Compound & Symmetry & Case & Method & Result & experimental value \\
\hline
InAl2P2As & I-4m2 & - & DFT (LDA) & v_t (polycrystal) 3.268 km s⁻¹; Debye temperature from elastic constants 385.8 K & - \\
Ba2CoO3 & C2/m & - & r2SCAN+U & highest magnetic moment on any atom 2.38 μ_B; μ_0M_s 0.00 T; energetic preference for ferromagnetism over the lowest-lying alternative ordering -31 meV per magnetic atom & - \\
niningerite (magnesium sulfide) & - & +3% shear, axes [110] and [001] & HSE06@PBE & calculated bandgap 3.74 eV & - \\
Ag3Mo2F20 & P4/m & - & r2SCAN+U & net magnetization 0.00 Bohr magnetons per atom & - \\
SrNi2 & Fd-3m & - & DFT (r2SCAN) & calculated density 6.85 g/cm3; cohesive energy 3.60 eV/atom; total DOS at the Fermi energy 0.83 per eV per atom & - \\
Fe2CoAl & P4/mmm & neutral Co vacancy, 32-atom cell, from the pure elements & SevenNet-0 (machine-learned potential) & formation enthalpy 1.16 eV & - \\
RhO2 (rhodium dioxide) & P42/mnm & 1.5 GPa & DFT-PBEsol & phonon-induced electrical resistivity parallel to the basal plane at 300 K 9.260 micro-ohm cm; phonon-limited electrical resistivity ρ_c at 300 K 12.19 micro-ohm cm; total EPC strength λ 0.171; 300 K electron mean free path 12.11 nm & RhO2 (P42/mnm): resistivity = 80 μΩ cm (film, 295 K) \\
K4AuBO3 & P-6m2 & - & hybrid DFT (HSE06) & calculated bandgap 1.98 eV & - \\
copper zirconium telluride (CuZrTe2) & P3m1 & - & r2SCAN+rVV10 & net magnetization 0.18 Bohr magnetons per atom & - \\
Na2AlBO4 & Pc & - & DFT (r2SCAN) & heat of formation -2.57 eV/atom & - \\
hafnium titanium nitride (HfTiN) & Pmn21 & - & AM05+SOC & calculated bandgap 0.00 eV & - \\
Rb2HfI6 & P21/c & - & r2SCAN+rVV10 & mean atomic volume 41.8 Å³ per atom & - \\
ZnO (zinc oxide) & - & +2.25% [0001] uniaxial strain & DFT-PBEsol & mean strain normal to the load axis -0.764 % & - \\
ZrTe2 & P-3m1 & sheet, 2 layers & PBE+D3(BJ) & cleavage energy 0.60 J m-2 & - \\
double perovskite Ba2ScNbO6 & - & -0.8% isotropic strain within the (001) plane & DFT-PBEsol & minimum optical phonon frequency ω_min at the Γ point (imaginary modes negative) 68.50 cm⁻¹; relative permittivity ε_r (electronic contribution, averaged over directions) 5.254; directionally averaged long-wavelength refractive index 2.292; signed birefringence (n_ε − n_ω) -0.008 & - \\
lithium vanadium oxide (LiV4O8) & Cc & - & r2SCAN+U & highest magnetic moment on any atom 1.31 μ_B; μ_0M_s 0.48 T; energetic preference for ferromagnetism over the lowest-lying alternative ordering 31 meV per magnetic atom & - \\